According to SevenNet-0 (machine-learned potential), hexagonal Ti4PbSn (#187) has a bulk modulus K of 105 GPa.
According to DFT (r2SCAN), LaFeSi2 (Cmcm) has a bulk modulus K of 96 GPa.
At the DFT (r2SCAN) level, tetragonal LaPdBN (#129) shows a bulk modulus K of 151 GPa.
At the rigid-ion Morse (force field) level, SnO2 (Pbca) shows a bulk modulus K of 190 GPa. Measurements on SnO2 (cassiterite, P42/mnm) find a bulk modulus of 218 GPa (isothermal).
At the DFT (r2SCAN) level, orthorhombic TaV5S2 (#71) shows a bulk modulus K of 165 GPa.
At the DFT (r2SCAN) level, orthorhombic Zr2Cu5Zn5 (#47) shows a bulk modulus K of 135 GPa.
According to DFT (r2SCAN), paramontroseite VO2 has a bulk modulus K of 90 GPa. Experiment gives VO2 (monoclinic M1, P21/c) a bulk modulus of 194 GPa (single crystal, 300 K, single-crystal XRD equation of state).
According to DFT (LDA), trigonal Si5Sn (#156) has a bulk modulus K of 83 GPa.